Calculated properties

Compound  Space group  Method  Volume [Å³ per atom]  observed
Sr2SeI2  R-3m  PBEsol+D3(BJ)  35.3  -
Ag2AlTi2S6  C2/m  r²SCAN  19.6  -
La2UN4  Pbam  r²SCAN  16.2  -
BaSr2O3  Immm  MS0  19.7  -
orthorhombic BiSbSe3  Pnma  r²SCAN+rVV10  28.0  -
Sn5C3Si2  Imm2  PBEsol  20.2  -
Ce3Ni2Si8  Cmmm  r²SCAN  17.5  volume 17.04 Å³/atom (diffraction)
Au5Zn3  P4/mmm  PBEsol  15.9  -